Computed values

NbCoNiAl (space group F-43m), (110) surface, 8.3 Å film
functional: HSE06 hybrid DFT
DOS within ~0.2 eV of E_F: 0.221 states/eV per atom
degree of spin polarisation around E_F: 81.23 %
max. atomic spin moment m_s: 1.753 μ_B

AgAu4Sb3Sr2 (space group No. 115)
functional: r2SCAN+rVV10
interband part of Im ε(ω) at a photon energy of 3 eV: 15
interband part of Im ε(ω) at a photon energy of 5 eV: 6.0

cubic elpasolite Cs2F6KY
functional: r2SCAN meta-GGA
V/N: 21.0 Å3/atom
experiment: volume = 21.06 Å³/atom (diffraction)

Pa-3 PtAs2 (110) deposited on I-42d CuGaSe2 (101)
functional: r2SCAN+rVV10
work of separation (WoS): 1.00 J m⁻²
closest atomic contact across the interface: 2.34 angstrom
interface dipole: 0.100 eV

Hf3NPb (space group No. 63)
functional: r2SCAN meta-GGA
total magnetic moment per atom: 0.00 Bohr magnetons per atom

CsP7 (space group No. 57)
functional: HSE06 hybrid DFT
theoretical bandgap: 1.90 eV

Na5NdO16W4 (space group No. 88)
functional: r2SCAN meta-GGA
single-crystal elastic constant C16: -5.8 GPa

Ba2Ga6IrPd (space group No. 166)
functional: r2SCAN meta-GGA
barium 5d density of states at the Fermi energy per eV per barium atom: 0.32
iridium 5d density of states at the Fermi energy per eV per iridium atom: 0.82
palladium 4d density of states at the Fermi energy per eV per palladium atom: 0.18
gallium 4s density of states at the Fermi energy per eV per gallium atom: 0.045
gallium 4p density of states at the Fermi energy per eV per gallium atom: 0.42

GaN, manganese-on-gallium substitution adjacent to a gallium vacancy
functional: r2SCAN meta-GGA
E(+1/+2) - E_VBM: -0.09 eV
E(0/+1) - E_VBM: 0.64 eV
E(−1/0) - E_VBM: 1.10 eV
E(−2/−1) - E_VBM: 1.55 eV
E(−3/−2) - E_VBM: 2.18 eV

Bi3BrLa5 (space group No. 193)
functional: r2SCAN+rVV10
density of states at the Fermi energy: 0.54 per eV per atom

AlGaIn2N5Sc (space group No. 8)
functional: RPA@r2SCAN
ΔE_f: -0.74 eV atom⁻¹

Cs3Pb2F9 (space group P-3m1)
functional: r2SCAN meta-GGA
theoretical E_g (with SOC): 0.00 eV

C3Se8 (space group No. 2)
functional: rev-vdW-DF2
V/N: 23.2 Å3/atom

ordered Mg0.5Cd0.5Te (space group No. 38)
functional: r2SCAN+rVV10
distance to the convex hull: 71 meV per atom
atomisation energy per atom: 2.74 eV atom⁻¹
ρ: 4.79 g/cm3
formation energy per atom including spin-orbit coupling: -0.694 eV atom⁻¹

NaBr·2H2O (space group No. 14)
functional: r2SCAN+rVV10
phonon contribution to the Helmholtz free energy (T = 50 K): 174 meV per atom
phonon contribution to the Helmholtz free energy (T = 100 K): 172 meV per atom
phonon contribution to the Helmholtz free energy (T = 200 K): 160 meV per atom
phonon contribution to the Helmholtz free energy (T = 298 K): 142 meV per atom
phonon contribution to the Helmholtz free energy (T = 600 K): 57 meV per atom
phonon contribution to the Helmholtz free energy (T = 1000 K): -100 meV per atom

Mo2N4Ti (space group No. 8)
functional: HSE06 hybrid DFT
theoretical bandgap: 0.00 eV

CuKO (space group No. 139)
functional: r2SCAN meta-GGA
principal EFG component V_zz at the K site: 2.80 ×10²¹ V/m²
electric field gradient asymmetry η at the potassium nucleus: 0.87
absolute value of eQV_zz/h at the potassium nucleus: 4.09 MHz
highest zero-field quadrupole resonance frequency of the K nuclei: 2.29 MHz
principal EFG component V_zz at the Cu site: -9.12 ×10²¹ V/m²
electric field gradient asymmetry η at the copper nucleus: 0.09

CaCrO6Si2 (space group No. 61)
functional: r2SCAN+U
effective mass of holes in the c direction: 17 m0
hole effective mass along the a axis: 44 m0

NiO6TiY2 (space group No. 14)
functional: HSE06 hybrid DFT
maximum absolute local magnetic moment on Ni (atomic-sphere integration): 1.70 μ_B

CsCuFe2Br8 (space group C2/m)
functional: r2SCAN+U+rVV10
ΔE_f: -0.83 eV atom⁻¹

CoIrMnSn (space group No. 216)
functional: r2SCAN meta-GGA
magnetization: 1.02 T
P(E_F): 53 %

Ag2ZnGeSe4 (space group I-42m)
functional: DFT (PBEsol)
V/N: 24.2 Å3/atom

Ti6Ga2N (space group I4/mmm)
functional: r2SCAN meta-GGA
V/N: 14.8 Å3/atom

BiScSe3 (space group No. 160), conduction-band electrons
functional: HSE06+SOC
maximum power factor per unit relaxation time (PF/τ) for Seebeck magnitudes ≥ 100 μV/K at 300 K: 2.2 ×10¹⁰ W/(m K² s)

N2NbY (space group No. 194), +3% equibiaxial strain in (0001)
functional: r2SCAN meta-GGA
theoretical minimum direct band gap: 0.508 eV

La0.7Ba0.3O1.35 on Si
functional: dielectric-dependent PBE0
remark: a learned potential made the glass; this method failed its lab check
theoretical energy gap of the insulator: 4.658 eV

As4BaCaMg4 (space group No. 67)
functional: HSE06 hybrid DFT
ΔE_f: -0.97 eV atom⁻¹

interface between AuPt and SiO2
functional: r2SCAN with HSE06 band edges
remark: a learned potential made the glass; doubtful
hole barrier height: 4.198 eV

interface between NbTa and HfO2
functional: r2SCAN meta-GGA
remark: a learned potential made the glass; this method failed a lab check: effective work function on HfO₂
effective work function (EWF): 3.72 eV

Hf2Co3Ga (space group R-3m)
functional: optB86b-vdW
theoretical bandgap: 0.00 eV

Li4NiO6Ti (space group No. 5)
functional: r2SCAN+U
electron effective mass m_e* at 6° to [101]: 1.8 m0
b-axis electron effective mass: 4.6 m0
electron effective mass m_e* at 7° to [10−1]: 14 m0

CsK3Na2Sb2 (space group No. 156)
functional: r2SCAN+rVV10
Sb 5p orbital occupancy per atom: 4.7
Sb 5p-band center vs. VBM (occupied states): -0.50 eV